Reported measurements

## ErPt3 (ordered Cu3Au type, Pm-3m, Z = 1)
Measured results
volume of the conventional unit cell: 66.43 Å³

## GaHO2 (Pnma, Z = 4, 293 K, diffraction)
Measured results
volume of the conventional unit cell: 131.5 Å³